DFT results

formula & space group & method & remark & result & experiment \\
\hline
AsF₅ & I4/m & r²SCAN+rVV10 & - & gap slope with pressure -4.6 meV/GPa; calculated gap slope with log volume 0.08 eV; calculated least direct gap slope with log volume -0.89 eV; hydrostatic bulk modulus 17.0 GPa & - \\
Cs₂Pb₃Br₈ & C2/m & r²SCAN+rVV10 & - & gap slope with pressure 82.4 meV/GPa; calculated gap slope with log volume -0.94 eV; calculated least direct gap slope with log volume -0.94 eV; hydrostatic bulk modulus 11.4 GPa & - \\
C₆H₆S₆ & P2₁/c & r²SCAN+rVV10 & - & gap slope with pressure -80.0 meV/GPa; calculated gap slope with log volume 1.12 eV; calculated least direct gap slope with log volume 1.12 eV; hydrostatic bulk modulus 14.0 GPa & - \\
cristobalite-type BAsO₄ & - & DFT-r2SCAN & - & gap slope with pressure 28.0 meV/GPa; calculated gap slope with log volume -1.56 eV; hydrostatic bulk modulus 55.7 GPa & bulk modulus 49 GPa (powder, high-pressure X-ray diffraction) \\
Mg(NH₃)₂Br₂ & Pnma & r²SCAN+rVV10 & - & gap slope with pressure 120 meV/GPa; calculated gap slope with log volume -2.50 eV; calculated least direct gap slope with log volume -2.50 eV; hydrostatic bulk modulus 20.9 GPa & - \\
BaCeN₂ & P6₃/mmc & DFT-r2SCAN & - & gap slope with pressure -11.6 meV/GPa; calculated gap slope with log volume 1.32 eV; hydrostatic bulk modulus 114 GPa & - \\
CeSiBO5 & P31 & r²SCAN+U & - & gap slope with pressure -2.6 meV/GPa; calculated gap slope with log volume 0.40 eV; calculated least direct gap slope with log volume 0.40 eV; log moment slope with log volume 0.05; hydrostatic bulk modulus 155 GPa & - \\
SnBS₃ & P2₁/c & r²SCAN+rVV10 & - & gap slope with pressure -117 meV/GPa; calculated gap slope with log volume 2.45 eV; calculated least direct gap slope with log volume 2.12 eV; hydrostatic bulk modulus 21.0 GPa & - \\
TbBi₂O₄Cl & P4/mmm & DFT-r2SCAN & 4f levels left out & gap slope with pressure -20.5 meV/GPa; calculated gap slope with log volume 1.43 eV; calculated least direct gap slope with log volume 2.29 eV; hydrostatic bulk modulus 69.6 GPa & - \\
Fe2Pt2O7 & Fd-3m & r²SCAN+U & - & gap slope with pressure 13.4 meV/GPa; calculated gap slope with log volume -3.05 eV; calculated least direct gap slope with log volume -3.05 eV; log moment slope with log volume 0.05; hydrostatic bulk modulus 228 GPa & - \\
CsMnO₄ & Pnma & DFT-r2SCAN & - & gap slope with pressure -44.8 meV/GPa; calculated gap slope with log volume 0.73 eV; calculated least direct gap slope with log volume 0.69 eV; hydrostatic bulk modulus 16.3 GPa & - \\
Bi6IrO12 & R-3 & DFT-r2SCAN & - & gap slope with pressure -34.3 meV/GPa; calculated gap slope with log volume 2.56 eV; calculated least direct gap slope with log volume 2.20 eV; log moment slope with log volume 0.72; hydrostatic bulk modulus 74.8 GPa & - \\